According to lab measurements, Cs2AgBiCl6 (Fm-3m, Z = 4, 293 K, diffraction) has a cell volume of 1260 Å³.

According to lab measurements, Ag2MgInF7 (Imma, 44 atoms per cell, powder) has a cell volume of 623 Å³.

According to lab measurements, Cs2ZrAg2Te4 (C222, Z = 2, diffraction) has a cell volume of 643 Å³.

According to lab measurements, Cs2MgH12S2O14 (P21/c, 62 atoms per cell, 293 K, diffraction) has a cell volume of 730 Å³.

According to lab measurements, SrTiO3 (cubic perovskite, Pm-3m, Z = 1, above 105 K) has a cell volume of 60 Å³.

In the laboratory, LiH (rock salt, Fm-3m, 8 atoms per cell, X-ray diffraction) shows a cell volume of 68 Å³.

According to lab measurements, In2O3 (Pbcn, 20 atoms per cell, powder) has a cell volume of 243 Å³.

According to lab measurements, SrAl2B2O7 (R-3c, hexagonal axes, Z = 6, diffraction) has a cell volume of 991 Å³.

According to lab measurements, LaCoO3 (Pm-3m, 5 atoms per cell, diffraction) has a cell volume of 56 Å³.

According to lab measurements, Mg2Tb (MgZn2 type, P63/mmc, Z = 4, about 32 at.% Tb) has a cell volume of 309 Å³.

In the laboratory, Ni2ScSbO6 (R3, hexagonal axes, Z = 3, 100 K, neutron powder diffraction) shows a cell volume of 323 Å³.

In the laboratory, Sm4RhMg (F-43m, 96 atoms per cell, single crystal, single-crystal X-ray diffraction) shows a cell volume of 2700 Å³.

According to lab measurements, H16C6NCl (P31c, 48 atoms per cell, 120 K, diffraction) has a cell volume of 413 Å³.

According to lab measurements, C10H14O4Pt (P-1, Z = 1, 200 K, diffraction) has a cell volume of 276 Å³.

In the laboratory, Cs2ZnBi2Se5 (Pnma, Z = 4, 153 K, diffraction) shows a cell volume of 1300 Å³.

In the laboratory, HoAu2 (I4/mmm, Z = 2, diffraction) shows a cell volume of 121 Å³.

According to lab measurements, LaBRh3 (Pm-3m, 5 atoms per cell, diffraction) has a cell volume of 76 Å³.

According to lab measurements, CeVO4 (I41/amd, Z = 4, powder) has a cell volume of 356 Å³.

In the laboratory, Cu6H15C6S5N (P-1, 66 atoms per cell, 293 K, diffraction) shows a cell volume of 806 Å³.

In the laboratory, RbZnF3 (cubic perovskite, Pm-3m, 5 atoms per cell, low-temperature phase) shows a cell volume of 69 Å³.

According to lab measurements, LaVSe2O (C2/m, Z = 4, 293 K, diffraction) has a cell volume of 384 Å³.

In the laboratory, LiAlSiO4 (R3, hexagonal axes, Z = 18, diffraction) shows a cell volume of 1430 Å³.

In the laboratory, BaLa2CoS5 (I4/mcm, Z = 4, diffraction) shows a cell volume of 850 Å³.

According to lab measurements, Sr6BP5O20 (tetragonal, I-4c2, 128 atoms per cell) has a cell volume of 1820 Å³.